First-principles data

orthorhombic LiCoAsO4 [Pnma] | r2SCAN+U | V<sub>zz</sub>(Li): 0.093 ×10²¹ V/m² | asymmetry parameter of the electric field gradient at Li: 0.97 | abs(C<sub>Q</sub>) for Li: 0.090 MHz | highest Li NQR frequency: 0.051 MHz | V<sub>zz</sub>(Co): 10.2 ×10²¹ V/m² | asymmetry parameter of the electric field gradient at Co: 0.38
orthorhombic FeRb<sub>2</sub>GeF<sub>6</sub> [Immm] | r2SCAN+U | V<sub>zz</sub>(Ge): -1.12 ×10²¹ V/m² | asymmetry parameter of the electric field gradient at Ge: 0.18 | abs(C<sub>Q</sub>) for Ge: 5.29 MHz | highest Ge NQR frequency: 0.879 MHz
orthorhombic SnCa<sub>2</sub>O<sub>4</sub> [Pbam], chlorine substitutional on oxygen, site 4g at 0.23 0.05 0, in the growth that favours it most | r2SCAN with HSE06 band edges | energy of formation for net charge -1 with the electron chemical potential at the VBM: 7.42 eV
orthorhombic CoNb<sub>2</sub>Si<sub>2</sub> [Immm], (112) facet, Si-terminated, with Nb beneath | r2SCAN | work function: 4.5 eV
hexagonal Ga<sub>2</sub>InNi<sub>3</sub> [P6/mmm] | r2SCAN | lowest principal resistivity ρ<sub>min</sub> at 300 K (phonon scattering only): 4.06 uOhm cm
P3<sub>2</sub>21 CaIr<sub>2</sub>P<sub>2</sub>(0001) on P-3m1 Er<sub>2</sub>O<sub>2</sub>Se(0001) | r2SCAN+rVV10 | ideal work of separation: 1.04 J/m² | minimum distance across the interface d<sub>min</sub>: 2.12 Å | interface dipole Δ: 0.35 eV
tetragonal MnPmOSe<sub>2</sub> [P4/nmm] | HSE06 (remark: 4f levels left out) | theoretical band gap in one spin channel: 1.70 eV
Y6Cu11O24 [P-1] | Boltzmann equation in r2SCAN+U (remark: without scattering by spins) | ratio of κ<sub>ph</sub> along the most conductive direction to that along the least conductive (300 K, Boltzmann equation, r²SCAN+U): 1.38 | r2SCAN+U BTE phonon thermal conductivity κ<sub>ph</sub> in the direction of poorest heat conduction at 300 K: 9.78 W m-1 K-1 | isotropically averaged lattice contribution to the thermal conductivity at 300 K (DFT+U, r2SCAN functional): 11.7 W m-1 K-1
tetragonal CrAg<sub>2</sub>BaS<sub>4</sub> [I-42m] | r2SCAN | net magnetic moment μ: 0.0 μB per atom
orthorhombic AgLaSrS<sub>3</sub> [Pnma] | r2SCAN+rVV10 | mean Bader basin volume V<sub>Bader</sub> of Ag: 19.5 Å^3 | mean Bader basin volume V<sub>Bader</sub> of Sr: 19.2 Å^3 | mean Bader basin volume V<sub>Bader</sub> of La: 20.7 Å^3 | mean Bader basin volume V<sub>Bader</sub> of S: 29.3 Å^3
rhombohedral BiY<sub>2</sub>CaO<sub>6</sub> [R3] | r2SCAN shifted to the HSE06 gap | theoretical offset of the absorption onset above the band gap: 0.05 eV | direct absorption edge (α = 10 μm⁻¹): 1.34 eV | α<sub>dir</sub>(589 nm): 0.00 per μm | limiting efficiency of a 0.5-micrometre-thick solar cell based on the direct absorption spectrum: 8.2 %
rhombohedral Pd<sub>3</sub>S<sub>2</sub> [R32] | r2SCAN | electronic density of states at the Fermi level N(E<sub>F</sub>): 0.36 per eV per atom
monoclinic NbTlI<sub>3</sub>Br<sub>2</sub>Cl [Cc], (111) facet | r2SCAN+rVV10 | surface energy: 0.1 J/m²
tetragonal AgYP<sub>2</sub> [P4/nmm] | r2SCAN | V<sub>zz</sub>(Y): 3.46 ×10²¹ V/m² | asymmetry parameter of the electric field gradient at Y: 0.00 | V<sub>zz</sub>(Ag): 0.80 ×10²¹ V/m² | asymmetry parameter of the electric field gradient at Ag: 0.00
Y2NiGe3 [P6/mmm] | r2SCAN | shear modulus: 65.2 GPa | elastic modulus: 160 GPa | Poisson's coefficient ν: 0.23 | calculated density: 6.42 g/cm^3 | bulk modulus (K): 95.2 GPa | elastic anisotropy (universal index): 0.21
monoclinic MnMg<sub>4</sub>O<sub>5</sub> [C2/m], at 300 K | r2SCAN+U | cutoff frequency for 50% of the phonon heat transport: 107 1/cm | cutoff frequency for 90% of the phonon heat transport: 333 1/cm
tetragonal Ti<sub>7</sub>HfCa<sub>8</sub>O<sub>24</sub> [I4/m], (101) facet | r2SCAN | surface energy: 1.3 J/m²
In3(PO4)2 [I-43d], (100) surface, ending in half a plane of O over P, 2 O, 3 In, 2 O, P, 4 O and P | r2SCAN | isotropic surface stress f (tensile positive): 0.8 N/m
monoclinic V<sub>2</sub>O<sub>5</sub> [Cc], mobile holes (h⁺) | HSE06 + spin-orbit coupling | absolute Seebeck coefficient S(T = 600 K) at doping level N = 1e+18 cm⁻³: 752 uV/K | absolute Seebeck coefficient S(T = 600 K) at doping level N = 1e+19 cm⁻³: 554 uV/K | absolute Seebeck coefficient S(T = 600 K) at doping level N = 1e+20 cm⁻³: 356 uV/K | absolute Seebeck coefficient S(T = 600 K) at doping level N = 1e+21 cm⁻³: 164 uV/K
monoclinic NpBi<sub>2</sub>Rb<sub>2</sub>S<sub>6</sub> [C2/m] | r2SCAN+rVV10 | average electron effective mass: 33.00 m_e
monoclinic TeO<sub>2</sub> [C2/c], mobile holes (h⁺) | HSE06 + spin-orbit coupling | peak relaxation-time-normalized power factor at 300 K: 5.6 ×10¹⁰ W/(m K² s) | peak relaxation-time-normalized power factor at 600 K: 16 ×10¹⁰ W/(m K² s) | peak relaxation-time-normalized power factor at 900 K: 29 ×10¹⁰ W/(m K² s)
Fe2Ti3P6O24Te [P1] | HSE06 | theoretical band gap: 1.7 eV
amorphous Hf80Si11Al9 oxynitride with 50% N | r2SCAN (remark: a learned potential made the glass) | dielectric constant κ (static): 23.4
orthorhombic AlZr<sub>2</sub>Zn<sub>3</sub>Ir<sub>6</sub> [Immm] | PBEsol | bulk elastic modulus: 231 GPa
cubic RhCo<sub>4</sub>Zr [F-43m] | r2SCAN | imaginary part of the dielectric constant due to interband transitions at 0.5 eV: 101 | imaginary part of the dielectric constant due to interband transitions at 0.75 eV: 75 | imaginary part of the dielectric constant due to interband transitions at 1 eV: 82 | imaginary part of the dielectric constant due to interband transitions at 1.25 eV: 46 | imaginary part of the dielectric constant due to interband transitions at 1.5 eV: 36 | imaginary part of the dielectric constant due to interband transitions at 2 eV: 20
orthorhombic K<sub>8</sub>As<sub>2</sub>Te [Immm] | r2SCAN+rVV10 shifted to the HSE06 gap | theoretical offset of the absorption onset above the band gap: 0.20 eV | direct absorption edge (α = 10 μm⁻¹): 2.14 eV | α<sub>dir</sub>(589 nm): 9.4 per μm | limiting efficiency of a 0.5-micrometre-thick solar cell based on the direct absorption spectrum: 28.2 %
SnSe2 [I-42d] | PBEsol (remark: doubtful: it relaxed to a cell whose proportions differ from the given one's by over 8%) | average volume per atom: 30 A^3/atom [experiment: SnSe2 (P-3m1): volume 25.74 Å³/atom (diffraction)]
tetragonal GaMgPt<sub>2</sub> [P4/mmm] | r2SCAN (remark: doubtful) | average v<sub>F</sub>: 8.060 10⁵ m/s
Fm-3m PbF<sub>2</sub>(111) grown on I222 Ag<sub>2</sub>BaSnS<sub>4</sub>(100) | r2SCAN+rVV10 with HSE06 band edges | valence-band offset (PbF<sub>2</sub> minus Ag<sub>2</sub>BaSnS<sub>4</sub>): -2.83 eV | conduction-band offset (PbF<sub>2</sub> minus Ag<sub>2</sub>BaSnS<sub>4</sub>): 1.28 eV
rhombohedral SnAg<sub>6</sub> [R-3m] | r2SCAN | ΔE<sub>f</sub>: 0.0 eV per atom
monoclinic K<sub>2</sub>RbCsCl<sub>4</sub> [P2/m], neutral potassium vacancy (site 2 of 2), 32-atom cell, from the pure elements | r2SCAN | defect formation enthalpy ΔH<sub>f</sub>: 5.9 eV
hexagonal Ni<sub>2</sub>Si [P-62m] | r2SCAN (remark: doubtful: the average over energy may be far from the value at the Fermi level itself, and can even change the other way) | density of electronic states g(E) within roughly 0.4 eV on either side of the Fermi level: 0.400 states/eV per atom